Compound & Space group & System & Method & Remark & Result & measured \\
\hline
Ge$_{7}$Si$_{9}$ & No. 6 & calculated at 600 K & r²SCAN & - & frequency ω at which the normalized cumulative κ$_{L}$ reaches 50% 52 cm^-1; frequency ω at which the normalized cumulative κ$_{L}$ reaches 90% 118 cm^-1 & - \\
cubic Y$_{2}$O$_{3}$ & No. 206 & F substituting for O & HSE & further charges may be stable & free-to-bound emission linewidth at 300 K (hole capture in charge state 0) 0.68 eV & - \\
MgPt$_{6}$Al$_{8}$ & No. 148 & - & r²SCAN & - & calculated band gap in the presence of spin-orbit coupling 0.00 eV & - \\
K$_{3}$Tl$_{3}$PtO$_{8}$ & No. 166 & - & r²SCAN & - & conduction-band effective mass 0.58 m₀ & - \\
Ge$_{4}$C & No. 2 & - & HSE & - & N(E) within ~0.4 eV of E$_{F}$ 0.032 states/eV per atom & - \\
Cd$_{2}$GeSiP$_{4}$ & No. 82 & Al substituting for Ge, in the growth environment that most promotes this defect & r2SCAN with HSE06 band edges & - & defect formation energy E^f for a mid-gap Fermi level 0.02 eV & - \\
HfTiNbIn & P4mm & - & MACE-MPA-0 (machine-learned potential) & - & wavenumber of the lowest-lying optical phonon at the Brillouin zone centre (negative if imaginary) 98.02 cm^-1 & - \\
MgPt$_{7}$Si$_{2}$ & No. 139 & - & r²SCAN & - & total DOS at the Fermi energy calculated with SOC 0.46 per eV per atom; binding energy per atom relative to free atoms (SOC included) 5.40 eV/atom & - \\
NdP$_{3}$O$_{9}$ & No. 20 & - & r²SCAN & - & maximum energy harvesting figure of merit 0.27 GPa & - \\
Sr$_{2}$Pt$_{7}$AlAs$_{3}$ & No. 119 & - & r²SCAN & - & mean Bader atomic volume of strontium 16.8 Å3; mean Bader atomic volume of platinum 21.3 Å3; mean Bader atomic volume of aluminum 5.9 Å3; mean Bader atomic volume of arsenic 17.6 Å3 & - \\
BaCdAsF & No. 129 & - & PET-MAD-S 1.6 (machine-learned potential) & - & volume 23.5 A^3/atom & - \\
La$_{3}$Zn$_{3}$Si$_{2}$ & No. 63 & - & r²SCAN & - & optical absorption per unit volume of a small spherical particle in water between 400 and 700 nm 17 μm²/μm³; optical absorption per unit volume of a small spherical particle in water between 700 and 1350 nm 5.7 μm²/μm³ & - \\
HfZrO$_{4}$ & No. 7 & Al substituting for Zr, ordered alloy & PBE0 & the host may rearrange around Al_Zr(+1) & (0/+) charge transition level above the VBM 0.90 eV & - \\
MgCu$_{5}$Zn$_{2}$ & No. 123 & - & r²SCAN & - & optical absorption per unit volume of a small spherical particle in water between 400 and 700 nm 29 μm²/μm³; optical absorption per unit volume of a small spherical particle in water between 700 and 1350 nm 0.63 μm²/μm³ & - \\
Zr$_{4}$Ta$_{2}$Ge$_{3}$C$_{3}$ & No. 15 & - & r²SCAN & - & volume 15.6 A^3/atom & - \\
Li$_{2}$In$_{2}$GeSe$_{6}$ & No. 9 & after r2SCAN+rVV10 structural relaxation & DD-RSH-CAM with spin-orbit coupling & - & calculated E$_{g}$^dir 2.60 eV & band gap 2.3 eV (powder) \\
YPSe3S & P-1 & N on S's site, in the growth that favours it most & r2SCAN+rVV10 with HSE06 band edges & - & defect formation energy E^f for a mid-gap Fermi level 1.63 eV & - \\
Sr$_{2}$NiRh & No. 160 & - & r²SCAN & - & bulk modulus B$_{0}$ 26 GPa & - \\
LiAl$_{5}$S$_{8}$ & No. 216 & - & r²SCAN & - & energy separation between the two highest valence bands 0.00 eV & - \\
johannsenite (CaMnSi$_{2}$O$_{6}$) & - & calculated at 300 K & r2SCAN+U & - & phononic part of the thermal conductivity for heat flow along the crystallographic a axis 4.5 W/(m K); κ$_{L}$ along b 4.0 W/(m K); κ$_{L}$ along c 7.7 W/(m K) & - \\
YSn & No. 11 & - & HSE & - & θ$_{D}$ from the mean sound velocity 271.6 K & - \\
Ag$_{2}$ZnSiO$_{4}$ & No. 7 & - & GGA-PBEsol & - & calculated minimum direct energy gap 0.635 eV & - \\
SrNdAgS$_{3}$ & No. 12 & - & r2SCAN shifted to the HSE06 gap & 4f levels left out & calculated absorption onset energy minus bandgap 0.78 eV; direct absorption edge (α = 10 μm⁻¹) 3.41 eV; direct absorption coefficient at 589 nm 0.046 per μm; ideal PCE at 0.5 μm absorber thickness (direct transitions only) 10.4 % & - \\
CaPd$_{3}$ & No. 221 & - & r²SCAN & - & volume 17.1 A^3/atom & - \\
pyrite-type GeN2 & Pa-3 & -1% uniaxial strain along [111] & G0W0+BSE & - & binding energy E$_{b}$ of the lowest-energy direct exciton 0.321 eV; R at 589 nm 19.29 %; n at 589 nm 2.566 & - \\
Ca2PtO4 & Pbam & - & r2SCAN with spin–orbit coupling & The undoped crystal's own electrons and holes change the coefficient by 10 μV/K or more up to 10¹⁸ per cm³ at 900 K, and the second set's often at heavier doping and lower temperature too. Those values hang on the gap, and on giving electrons and holes the same relaxation time. r2SCAN usually makes a gap too narrow. HSE06 gives these bands a gap of 2.85 eV & intrinsic a-axis conductivity normalised by the relaxation time τ at 900 K 0.0017 ×10¹⁸ per Ω m s; intrinsic b-axis conductivity per unit relaxation time (σ$_{b}$/τ) at T = 900 K 0.0013 ×10¹⁸ per Ω m s; ratio of c-axis electrical conductivity to relaxation time at 900 K without doping 0.0031 ×10¹⁸ per Ω m s & - \\
HfZnGe2 & P4/nmm & - & r²SCAN & - & reflectance dip wavelength 490 nm; dip reflectance 51 % & - \\
Hf$_{3}$Nb$_{3}$Sn$_{2}$ & No. 155 & - & r²SCAN & - & volume 20.1 A^3/atom & - \\
RuRh$_{4}$Al$_{5}$ & No. 123 & fixed RuCo$_{4}$Al$_{5}$ cell & HSE & - & calculated band-gap energy 0.00 eV & - \\
Sr$_{5}$In$_{3}$ & No. 69 & - & r²SCAN & - & a-axis lattice constant 12.44 angstrom; b lattice parameter 12.45 angstrom; lattice parameter c 16.43 angstrom & - \\
Pd$_{7}$In & No. 139 & [001] axis strained uniaxially by -4.5% & r²SCAN & - & a-axis lattice constant 4.037 angstrom; lattice parameter c 15.16 angstrom; crystallographic density D$_{x}$ 11.56 g/cm3; mean nearest-neighbour distance 2.756 angstrom; shortest In–neighbor distance in the first coordination shell 2.781 angstrom; maximum first-shell bond length around indium 2.854 angstrom & - \\
CdHg$_{2}$Zn$_{2}$Se$_{5}$ & No. 160 & (0001) in-plane biaxial strain of +1.2% & Stillinger-Weber (force field) & without LO-TO splitting & highest-frequency Γ mode without LO–TO splitting 313 cm^-1 & - \\